DFT results

r2SCAN predicts that Hf5VFe4 in P4/mmm has a ⟨q_Bader⟩(Hf) of 1.16 e, a ⟨q_Bader⟩(V) of -0.46 e and a ⟨q_Bader⟩(Fe) of -1.33 e. HSE06 predicts that BaCuF6 in R-3m has a maximum spin magnetic moment on a single atom of 0.808 μ_B. r²SCAN+rVV10 gives NbAsO3 in C2/c a volume of 14 Å^3/atom. r²SCAN and r²SCAN+rVV10 predicts that Sr2ZnSbP in Cmc21 (remark: signs depend on the cell's orientation) has a Pockels tensor component r51 of -1.24 pm/V, a Pockels tensor component r42 of 0.86 pm/V, a Pockels tensor component r13 of -0.73 pm/V, a Pockels tensor component r33 of 0.31 pm/V and a Pockels tensor component r23 of 0.18 pm/V. r2SCAN gives Bi14WO24 in P1 a pressure derivative of the band gap of -65.4 meV/GPa, a calculated hydrostatic deformation potential of the gap (dE_g/dlnV) of 3.03 eV, a calculated slope of the minimum direct gap vs. ln(V/V_0) of 3.11 eV and a bulk modulus of elasticity of 46.4 GPa. r²SCAN with HSE06 band edges gives F on O's site in W2O3(PO4)2 in Pnma (site 4c at 0.49 0.25 0.11, in the growth that favours it most) (remark: further charges may be stable) a defect formation energy ΔH_D,q (q = +1, E_F = E_V) of -3.10 eV and a defect formation energy ΔH_D,q (q = 0, E_F = E_V) of -0.04 eV. r²SCAN+rVV10 gives ZrHgS2 in R-3m a volume of 25 Å^3/atom. r2SCAN predicts that SrPtN in P42/mmc has a PDOS(E_F) of strontium 4d orbitals per eV per atom of Sr of 0.14, a PDOS(E_F) of platinum 5d orbitals per eV per atom of Pt of 0.35 and a PDOS(E_F) of nitrogen 2p orbitals per eV per atom of N of 0.33. HISS predicts that Ce substituting for V in VPd3 in Pm-3m (1 in 8) has an electronic DOS in a window of about ±0.4 eV centered on the Fermi energy of 0.367 states/eV per atom, a spin polarisation near the Fermi level of 8.51 %, a total spin magnetic moment of the cell of 15.54 μ_B and a maximum spin magnetic moment on a single atom of 2.351 μ_B. RPBE gives TiVO3(01-12) in R-3 (slab: large) a CO adsorption energy (RPBE) of -0.878 eV. v2-sregTM gives Co2CuPtNi2Si6 in Pc (superlattice, 2/2 stacking) an electronic DOS in a window of about ±0.4 eV centered on the Fermi energy of 0.473 states/eV per atom. r2SCAN predicts that BaRh2Zn2 in I4/mmm has a lightness in the CIE L*a*b* color space of 76, an a* (CIELAB colour) of -2, a CIE b* of 0.00 and a chroma in the CIE L*a*b* colour space of 2. r2SCAN predicts that CaMg7Ag5 in Imm2 has an interband part of Im ε(ω) at a photon energy of 0.5 eV of 149, an interband part of Im ε(ω) at a photon energy of 0.75 eV of 60, an interband part of Im ε(ω) at a photon energy of 1 eV of 42, an interband part of Im ε(ω) at a photon energy of 1.25 eV of 20, an interband part of Im ε(ω) at a photon energy of 1.5 eV of 12 and an interband part of Im ε(ω) at a photon energy of 2 eV of 5.9. HSE06 gives HfNbCS(11-20) in P-6m2 (8.3 Å thin film) an E_vac − E_F of 3.6 eV. SevenNet-0 (machine-learned potential) gives CoPd5 in P-62m a lowest ω_opt(Γ) (< 0 if imaginary) of 82.25 1/cm. r2SCAN predicts that RbNaZrO3 in C2/c has a Zr–O nearest-neighbor distance of 1.91 Å, a Na–O nearest-neighbor distance of 2.31 Å and a Rb–O nearest-neighbor distance of 2.97 Å. r²SCAN+DMFT at 600 K with J = 1.04 eV and a fixed double counting gives Sc2MoFe3 in P63/mmc (j: 1.04, double counting: fixed, bands: r2scan, kelvin: 600) a relative DMFT spectral weight of the magnetic ions at the poorer gap edge (taken as 0 for no gap or a gap set by a wide band) of 0.00 %. r2SCAN predicts that TiTaN in P3m1 has a DOS(E_F) (with SOC) of 0.24 per eV per atom and a cohesive energy per atom with spin-orbit coupling (SOC) of 6.92 eV per atom. r²SCAN+SOC predicts that V4Co2N in Fd-3m has a spin magnetization of 0.51 T. r²SCAN+SOC gives Ca2As in I4/mmm (remark: The undoped crystal's own electrons and holes change the coefficient by 10 μV/K or more up to 10²¹ per cm³ at 300 K, up to 10²¹ at 600 K and up to 10²¹ at 900 K, and the second set's often at heavier doping and lower temperature too. Those values, of which some even have their sign reversed, hang on the overlap, and on giving electrons and holes the same relaxation time. r2SCAN can close a real gap. HSE06 gives these bands a gap of 0.39 eV) a ratio of a-axis electrical conductivity to relaxation time at 300 K without doping of 10 ×10¹⁸ per Ω m s, a ratio of a-axis electrical conductivity to relaxation time at 600 K without doping of 16 ×10¹⁸ per Ω m s, a ratio of a-axis electrical conductivity to relaxation time at 900 K without doping of 22 ×10¹⁸ per Ω m s, a conductivity-to-relaxation-time ratio (undoped, c direction, 300 K) of 1.2 ×10¹⁸ per Ω m s, a conductivity-to-relaxation-time ratio (undoped, c direction, 600 K) of 1.5 ×10¹⁸ per Ω m s and a conductivity-to-relaxation-time ratio (undoped, c direction, 900 K) of 1.8 ×10¹⁸ per Ω m s. r2SCAN gives BaAg2SnS4 in I222 a Sn–S nearest-neighbor distance of 2.41 Å, an Ag–S nearest-neighbor distance of 2.47 Å and a Ba–S nearest-neighbor distance of 3.33 Å. HSE06 gives Hf_i diffusion in zincblende BAs (neutral) a migration barrier for 3D diffusion of 2.30 eV. r²SCAN+rVV10 gives InGa6P4As3 in R3m (remark: doubtful: it includes the strain energy of another functional's geometry) a formation energy of -0.4 eV per atom. HSE06 gives NaTiSi2O6 pyroxene in C2/c a calculated E_g (direct) of 2.81 eV. MACE-MPA-0 (machine-learned potential) gives Ir8Co in I4/mmm a shear modulus (VRH average) of 215.7 GPa, a Young's modulus E in the Hill approximation of 547.6 GPa, a c11 of 699.8 GPa, a c12 of 206.6 GPa, a c13 of 280.0 GPa and a c33 of 633.8 GPa. r2SCAN gives α-MnSe(210) in Fm-3m (MnSe termination above MnSe, from the bulk band edges) a surface ionization energy of 4.7 eV. r2SCAN predicts that SrCuSi4O10 in P4/ncc has a volume of 13 Å^3/atom. As measured, SrCuSi4O10 (P4/ncc) has a volume of 13.23 Å³/atom (diffraction). HSE06+SOC gives holes in Al2SnO(BO3)2 in R32 (remark: The holes are so heavy that they may hop rather than move in bands, which the calculation assumes) a thermopower at 300 K for a doping level of 1e+18 cm⁻³ of 801 uV/K, a thermopower at 300 K for a doping level of 1e+19 cm⁻³ of 602 uV/K, a thermopower at 300 K for a doping level of 1e+20 cm⁻³ of 404 uV/K and a thermopower at 300 K for a doping level of 1e+21 cm⁻³ of 203 uV/K. HSE06 predicts that RbUS3 in Pm-3m has a calculated band gap E_g of 1.6 eV. r2SCAN gives Y2Ni4Ge3Si in P-4m2 a volume of 15 Å^3/atom. r2SCAN gives Na2NdHoO4 in I-4m2 a m_h (∥ ab) of 0.70 m0 and a hole effective mass along the c axis of 20 m0. r2SCAN predicts that BaTiRuO6 in P312 has a volume of 15 Å^3/atom.